crystal & symmetry & system & theory & mean lattice thermal conductivity in r2SCAN with dispersion forces at 300 K [W/(m K)] & lattice thermal conductivity in its worst direction at 300 K by the Boltzmann equation in r2SCAN [W/(m K)] & ratio of the best direction's lattice thermal conductivity to the worst's at 300 K by the Boltzmann equation in r2SCAN & mean width of the phonons, as a share of their frequency, at 300 K by the Boltzmann equation in r2SCAN [%] & share of the lattice thermal conductivity that is tunnelling between modes at 300 K by the Boltzmann equation in r2SCAN [%] & lab value \\
\hline
CdTe & - & temperature: 300 & Boltzmann equation in r²SCAN+rVV10 & 5.51 & 5.51 & 1.00 & 2.70 & 1.61 & thermal conductivity = 7.5 W/(m K) (300 K) \\
Tl$_{2}$BaSe$_{2}$ & R-3m, #166 & temperature: 300 & Boltzmann equation in r²SCAN+rVV10 & 1.04 & 0.90 & 1.22 & 4.10 & 11.00 & - \\